## NaCu4P3 (space group R-3m)
MACE-MPA-0 (machine-learned potential) results
K_0: 66 GPa

## V6RuRh (space group Cmmm)
DFT-r2SCAN results
K_0: 235 GPa

## Sc2Mg2Ag2AuZn (space group P-4m2)
DFT-r2SCAN results
K_0: 85 GPa

## YTl2BiSe4 (space group P2/m)
SevenNet-0 (machine-learned potential) results
K_0: 35 GPa

## C10H22N4O10 (space group C2)
r2SCAN+rVV10 results
K_0: 31 GPa

## CsCl-type MnNi
DFT-r2SCAN results
K_0: 151 GPa

## Ca2YCu2 (space group P4/mbm)
DFT-r2SCAN results
K_0: 44 GPa

## C13H9N3O2 (space group P21)
r2SCAN+rVV10 results
K_0: 13 GPa

## α-KLuW2O8
DFT-r2SCAN results
K_0: 105 GPa

## ScF3 (space group Pnma)
DFT-r2SCAN results
K_0: 95 GPa
measured: ScF3 (Pm-3m): bulk modulus 60 GPa (powder, high-pressure diffraction in silicone oil)

## C10H8Br2I2N2Pd (space group P-1)
rVV10 results
K_0: 11 GPa

## Nb3VC2P2 (space group P3m1)
DFT-r2SCAN results
K_0: 232 GPa

## Zr2MnIr2NiAl2 (space group P-4m2)
PET-OMat-S (machine-learned potential) results
K_0: 173 GPa

## CrPd5Se (space group P4/mmm)
DFT-r2SCAN results
K_0: 148 GPa

## Ta2Ru2SbAs (space group Pm)
DFT-r2SCAN results
K_0: 198 GPa

## Y6Ga2O (space group P21/c)
DFT-r2SCAN results
K_0: 64 GPa